{"formula": "La2Au", "sg": "C2/m, No. 12", "xc": "r2SCAN meta-GGA", "mean net atomic charge of La from Bader analysis [e]": 0.80, "mean net atomic charge of Au from Bader analysis [e]": -1.60}
{"formula": "zinc-blende GeSi", "sg": "F-43m", "case": "Ru on Ge's site, in the growth that favours it most", "xc": "r2SCAN with HSE06 band edges", "remark": "further charges may be stable", "defect formation energy E^f for a mid-gap Fermi level [eV]": 2.44}
{"formula": "Sr2(NO3)(OH)3", "sg": "P-62m", "case": "Li on Sr's site", "xc": "r2SCAN with HSE06 band edges", "remark": "further charges may be stable", "emission bandwidth at 300 K for electron capture by a center of charge 0 [eV]": 0.77}
{"formula": "KRhTe2", "sg": "R-3m", "xc": "PET-OMat-S (machine-learned potential)", "lowest Γ-point phonon frequency excluding acoustic modes (imaginary reported as negative) [cm⁻¹]": 75.92, "average lattice thermal conductivity at 300 K [W/(m K)]": 2.782, "κL (⊥ c, 300 K) [W/(m K)]": 3.584, "c-axis lattice thermal conductivity at 300 K [W/(m K)]": 1.177, "mean phonon thermal conductivity κph at 300 K, excluding phonon-isotope scattering [W/(m K)]": 2.809}
{"formula": "Zr2Fe", "sg": "I4/mcm", "xc": "r2SCAN meta-GGA", "highest phonon frequency ω_max [cm⁻¹]": 203, "mean phonon frequency [cm⁻¹]": 137, "first-moment Debye temperature [K]": 264, "widest phononic band gap [cm⁻¹]": 0, "ZPVE [meV/atom]": 25.6, "heat capacity per unit mass at constant volume and 298 K [kJ/(kg K)]": 0.302, "measured": "Debye temperature 261 K (polycrystal, calorimetric, relaxation calorimetry)"}
{"formula": "HfMnAu4", "sg": "P4/mmm, No. 123", "xc": "r2SCAN+SOC", "Hf orbital magnetic moment (spin quantization axis along c) [Bohr magnetons]": 0.002}
{"formula": "Mg4ZnSSe4", "sg": "P1", "case": "-1% uniaxial strain along [001]", "xc": "BLYP", "average electron effective mass [m_0]": 0.20}
{"formula": "C4H26B14N4O26", "sg": "P-1, No. 2", "xc": "r2SCAN+rVV10", "formation energy [eV per atom]": -1.6}
{"formula": "Fd-3m Si(111) on C2/c GdNbO4(22-1)", "xc": "r2SCAN+rVV10", "shortest interatomic distance across the interface [Å]": 1.70}
{"formula": "CsPuRuO6", "sg": "Imma, No. 74", "xc": "r2SCAN+U", "minimum ruthenium–oxygen bond distance d_min [Å]": 1.87, "minimum plutonium–oxygen bond distance d_min [Å]": 2.04, "minimum cesium–oxygen bond distance d_min [Å]": 3.29}
{"formula": "Sc5Co4Ni", "sg": "P4/mmm, No. 123", "xc": "r2SCAN meta-GGA", "Sc 3d contribution to N(EF) in states per eV per Sc atom": 0.31, "Co 3d contribution to N(EF) in states per eV per Co atom": 0.14, "Ni 3d contribution to N(EF) in states per eV per Ni atom": 0.27}
{"formula": "LaY2InN", "sg": "P4/mmm, No. 123", "xc": "PET-OMAD-S (machine-learned potential)", "formation energy [eV per atom]": -1.0}